Computed values

DFT (PBEsol) gives rhombohedral BaSrPBr (R3m) a volume of 33.3 Å³/atom.
r²SCAN+rVV10 gives LiAu(IO3)4 (P-1) a volume of 14.7 Å³/atom.
DFT (r2SCAN) gives orthorhombic MnNi3Ga (Immm) a volume of 11.6 Å³/atom.
WC predicts that trigonal MgZnS2 (P3m1) (1:1 superlattice) has a volume of 21.4 Å³/atom.
PET-OMat-S (machine-learned potential) gives trigonal Cr4Zn2CAs (P-3m1) a volume of 12.3 Å³/atom.
DFT (r2SCAN) gives orthorhombic YMnSb3 (Pbcm) a volume of 24.4 Å³/atom.
DFT (r2SCAN) gives trigonal Pb2(BO3)Br (P321) a volume of 20.9 Å³/atom.
PET-OMat-S (machine-learned potential) predicts that Mg2PbHg4Se7 (R3m) has a volume of 30.9 Å³/atom.
DFT-LDA gives Ca4NiO3 (P4mm) a volume of 14.4 Å³/atom.
hybrid DFT (HSE06) gives cubic SrGa2H6 (Pa-3) a volume of 13.1 Å³/atom.
DFT (r2SCAN) predicts that tetragonal NbSbP2O10 (P4mm) (+0.8% equibiaxial strain in (001)) has a volume of 11.8 Å³/atom.
DFT (r2SCAN) predicts that monoclinic LaAs3 (C2/m) has a volume of 23.7 Å³/atom.
r²SCAN+rVV10 predicts that AuSbS2 (R-3m) has a volume of 26.2 Å³/atom.
DFT (r2SCAN) predicts that cubic TiCo4Al (F-43m) has a volume of 12.2 Å³/atom.
GFN1-xTB (tight binding) predicts that monoclinic CoPdNi2Si4 (Pm) (-1.5% equibiaxial strain in (001)) has a volume of 13.6 Å³/atom.
r²SCAN+rVV10 predicts that monoclinic C2H8Br3CdN (P2_1/c) has a volume of 13.6 Å³/atom.
DFT (r2SCAN) predicts that Ca2Rh4ZnGa3 (P-4m2) has a volume of 18.0 Å³/atom.
DFT (PBEsol) predicts that monoclinic Ga4NAs3 (Cm) (5 GPa) has a volume of 18.4 Å³/atom.
hybrid DFT (HSE06) gives moncheite (platinum ditelluride) a volume of 25.2 Å³/atom. Measurements on it find a volume of 24.43 Å³/atom (diffraction).
r²SCAN+SOC gives trigonal Pb2SnSe2Te (P-3m1) a volume of 30.2 Å³/atom.
r²SCAN+rVV10 predicts that monoclinic RbSb2 (C2/m) has a volume of 40.0 Å³/atom.
hybrid DFT (HSE06) gives orthorhombic Rb2Cu2STe (Amm2) (uniaxially strained by +1.5% along [010]) a volume of 35.9 Å³/atom.
DFT (PBEsol) predicts that monoclinic SnWO5 (C2) (uniaxially strained by +3% along [010]) has a volume of 12.1 Å³/atom.
DFT (PBEsol) predicts that fluorite-type mercuric fluoride has a volume of 14.2 Å³/atom. In experiments on it, the volume is 14.17 Å³/atom (diffraction).
HISS+SOC predicts that VPd2Au (P4/mmm) has a volume of 15.1 Å³/atom.
DFT (r2SCAN) predicts that Li3ErSb2 (P-3m1) has a volume of 20.9 Å³/atom.
DFT (r2SCAN) predicts that trigonal BaPt(AsO4)2 (P-3) has a volume of 14.0 Å³/atom.
DFT (r2SCAN) predicts that Mg3Cd2HgSe6 (P3m1) has a volume of 27.7 Å³/atom.
DFT (r2SCAN) predicts that rhombohedral Zn7Ga6 (R-3m) has a volume of 16.3 Å³/atom.
DFT (PBEsol) gives tetragonal SrIn2Se4 (I422) a volume of 28.3 Å³/atom.
DFT (r2SCAN) gives Sr2EuCu2GaO7 (Ima2) a volume of 13.1 Å³/atom.
DFT (PBEsol) predicts that AlB2-type titanium diboride (P6/mmm) has a volume of 8.4 Å³/atom. Experimentally, it has a volume of 8.59 Å³/atom (diffraction).